DFT results

Task: estimate the r²SCAN result for BaIn₂Mg₂ (I4/mmm, #139).
Answer: R(450 nm) 43 %, R(550 nm) 57 %, R(633 nm) 61 % and R(650 nm) 61 %

Q: What does r²SCAN give for Al₂₂Mg₇O₄₀ (Cm, #8)?
A: The bulk modulus is 203 GPa.

Q: What does HSE06, on the structure from r2SCAN+rVV10 give for As₃Be₂PSi₂ (C2, #5)?
A: The electronic contribution to the relative permittivity at the HSE06 level is 9.11.

Task: estimate the r²SCAN result for Ni₅PtTi₂ (Pbam, #55).
Answer: small-sphere absorption in water over the 400–700 nm range 6.7 μm²/μm³ and small-sphere absorption in water over the 700–1350 nm range 1.7 μm²/μm³

Q: What does PBEsol give for Co₃Nb₂Ru (R3̄m, #166)?
A: The ΔHf is -0.2 eV atom⁻¹.

Task: estimate the r2SCAN+U result for Mg₆MnO₈V (P4/mmm, #123) (at 300 K).
Answer: cubic anharmonicity of the forces at classical thermal amplitudes as a percentage of the harmonic term 13 and four-phonon share of heat-carrying phonon scattering in per cent 8

Q: What does r²SCAN give for KAuO₂ (potassium aurate(III)) (Pmmm, #47) (at 600 K)?
A: The 50% quantile of the κL-weighted phonon frequency distribution is 96 cm⁻¹ and the 90% quantile of the κL-weighted phonon frequency distribution is 249 cm⁻¹.

Q: What does LDA give for Rh2O3(II)-type diindium trioxide (+3.6% shear strain between [001] and [010])?
A: The electron effective mass m* is 0.14 mₑ.
In experiments on unstrained In2O3 (Ia-3), the electron mass is 0.3 m_e (density-of-states).

Task: estimate the r2SCAN+rVV10 result for Na4SrBr6 (Cmcm).
Answer: nearest-neighbour Na–Br distance 2.88 Å and nearest-neighbour Sr–Br distance 3.04 Å

Q: What does r²SCAN give for the C₄Th₅ (0001) surface (R3̄m, #166)?
A: The E_vac − EF is 3.6 eV.

Task: estimate the r²SCAN result for Ge₆NbTa₂ (C222, #21).
Answer: Vzz(Ta) 4.89 ×10²¹ V/m², ηQ(Ta) 0.48, Ta quadrupolar coupling magnitude 375 MHz, max. NQR freq. (Ta) 78.4 MHz, Vzz(Nb) 1.62 ×10²¹ V/m² and ηQ(Nb) 0.27

Task: estimate the r2SCAN+rVV10 result for Ta₃AlC₂(0001)/YMg(111).
Answer: work of interfacial separation 3.20 J m⁻², smallest cross-interface atomic separation 2.92 Å and ΔΦ (film relative to the substrate) 1.43 eV

Task: estimate the r²SCAN result for the AgInS₅Zn₃ (011̄) surface (P1, #1).
Answer: surface energy σ 0.5 J m⁻²

Task: estimate the rev-vdW-DF2 result for a neutral carbon vacancy (site 3 of 4) in C₇MoTa₆ (C2/m, #12) (42-atom cell, from the pure elements) (remark: doubtful: it includes the strain energy of another functional's geometry).
Answer: energy of formation 0.7 eV

Task: estimate the r2SCAN+rVV10 result for BiKSe₃Zn (P2₁/m, #11).
Answer: volume 29 Å^3/atom

Q: What does r²SCAN give for Al₄NiPt₃ (R3, #146)?
A: The ħω_p is 2.59 eV, the r.m.s. Fermi speed is 4.60 ×10⁵ m/s, the resistivity–mean free path product (ρλ) is 36.3 ×10⁻¹⁶ Ω m², the min. plasma freq. is 2.54 eV, the maximum Drude plasma frequency is 2.62 eV and the figure of merit ρλ along the optimal transport axis is 35.6 ×10⁻¹⁶ Ω m².

Q: What does r2SCAN+rVV10 give for Cl₆HoRbTl₂ (R3, #146)?
A: The nearest-neighbour Ho–Cl distance is 2.61 Å, the nearest-neighbour Rb–Cl distance is 3.12 Å and the nearest-neighbour Tl–Cl distance is 3.12 Å.

Task: estimate the r2SCAN shifted to the HSE06 gap result for Ca₄GeP₄ (P4₂/nmc, #137).
Answer: calculated offset of the absorption onset above the band gap 0.83 eV, direct absorption onset at α = 10 μm⁻¹ 2.31 eV, absorption coefficient at 589 nm from direct transitions 4.9 per μm and limiting efficiency of a 0.5-micrometre-thick solar cell based on the direct absorption spectrum 15.0 %

Task: estimate the r2SCAN+rVV10 result for In₂SeSn (I4̄2d, #122) (at 600 K).
Answer: cubic anharmonicity of the forces at classical thermal amplitudes as a percentage of the harmonic term 30, four-phonon share of heat-carrying phonon scattering in per cent 31 and off-diagonal contribution to lattice thermal conductivity in percent 8

Task: estimate the PET-OMAD-S (machine-learned potential) result for Ruddlesden-Popper Ba2ZrO4 (I4/mmm) (+2.25% shear strain between [110] and [001]).
Answer: strain energy 1.164 meV/atom and stress in shear 1.002 GPa

Task: estimate the MACE-MPA-0 (machine-learned potential) result for B₂CSe (I4̄2d, #122).
Answer: Voigt–Reuss–Hill shear modulus 124.7 GPa, polycrystalline Young's modulus (Hill) 310.2 GPa, elastic constant C11 309.5 GPa, elastic constant C12 132.2 GPa, elastic constant C13 148.2 GPa and elastic constant C33 343.6 GPa

Task: estimate the r2SCAN with HSE06 band edges result for a native nitrogen interstitial in N₃ScW (R3c, #161) (remark: further charges may be stable).
Answer: 0–0 transition energy for hole capture starting from charge state +1 1.37 eV, lattice reorganization energy λ (h⁺ capture, initial q = +1) 0.72 eV, average phonon energy for hole capture in charge state +1 53 meV, lower limit of the Huang-Rhys parameter for hole capture at q = +1 13.5, ΔEb (classical, nonradiative hole capture, q = +1) 0.15 eV and emission maximum assuming radiative hole capture by a center of charge +1 0.65 eV

Task: estimate the r²SCAN result for BiIrO₆Sc (P3̄1c, #163).
Answer: one-dimensional r.m.s. amplitude of vibration of bismuth atoms at 0 K 0.034 Å, one-dimensional r.m.s. amplitude of vibration of scandium atoms at 0 K 0.044 Å, one-dimensional r.m.s. amplitude of vibration of iridium atoms at 0 K 0.027 Å and one-dimensional r.m.s. amplitude of vibration of oxygen atoms at 0 K 0.058 Å

Q: What does r2SCAN+U shifted to the HSE06 gap give for Ag₂F₆Mn (P3̄, #147)?
A: The n∞ is 1.93, the electronic part of the relative permittivity (εel) is 3.72, the refractive index at 589 nm is 2.07, the zero-frequency electronic birefringence Δn(0) is 0.023, the optical anisotropy Δn (589 nm) is 0.036 and the V-number is 6.4.

Q: What does r²SCAN give for ZrGeO4 (Cmmm)?
A: The volume is 11 Å^3/atom.
Measurements on ZrGeO4 (I41/a) find a volume of 10.41 Å³/atom (diffraction).

Q: What does PET-MAD-S 1.6 (machine-learned potential) give for Al₂RuZr (F4̄3m, #216)?
A: The lowest zone-center optical phonon frequency (negative if imaginary) is 137.9 cm⁻¹.

Q: What does r2SCAN+rVV10 with HSE06 band edges give for Al on Sb's site in CsSbPo2 (P21/c)?
A: The 0–0 transition energy for hole capture starting from charge state +1 is 0.52 eV, the lattice reorganization energy λ (h⁺ capture, initial q = +1) is 0.44 eV, the average phonon energy for hole capture in charge state +1 is 3 meV, the lower limit of the Huang-Rhys parameter for hole capture at q = +1 is 170.5 and the ΔEb (classical, nonradiative hole capture, q = +1) is 0.00 eV.

Task: estimate the DD-r2SCANH result for chlorine replacing iodine in Br₃Cs₅I₂ (C2/m, #12) (1 in 6).
Answer: calculated maximum bandgap in the neighbourhood of the Fermi energy 6.720 eV and calculated energy separation between the highest filled and lowest empty states 6.720 eV

Task: estimate the HSE06+BSE result for Mg₂GeO₄ (magnesium orthogermanate) (I4̄2d, #122).
Answer: lowest direct exciton binding energy 0.619 eV, excitation energy of the lowest-lying bright excitonic state 4.556 eV and n_BSE(589 nm) 1.771
As measured, Mg2GeO4 (Fd-3m) has a refractive index of 1.769 (powder, at 589 nm, grain immersion in white light).

Task: estimate the r2SCAN+U+rVV10 result for CdCl₆CsTi (C2, #5).
Answer: Vzz(Ti) 9.02 ×10²¹ V/m², ηQ(Ti) 0.26, Ti quadrupolar coupling magnitude 53.9 MHz and max. NQR freq. (Ti) 11.5 MHz

Task: estimate the r2SCAN+U result for Fe₄Mg₃Mo₆O₂₄ (P1̄, #2).
Answer: volume 13 Å^3/atom

Q: What does r²SCAN give for Pd₅Pt₅Ti₂ (C2/m, #12)?
A: The ħω_p is 3.12 eV, the r.m.s. Fermi speed is 2.72 ×10⁵ m/s, the resistivity–mean free path product (ρλ) is 15.4 ×10⁻¹⁶ Ω m², the min. plasma freq. is 2.91 eV, the maximum Drude plasma frequency is 3.25 eV and the figure of merit ρλ along the optimal transport axis is 13.8 ×10⁻¹⁶ Ω m².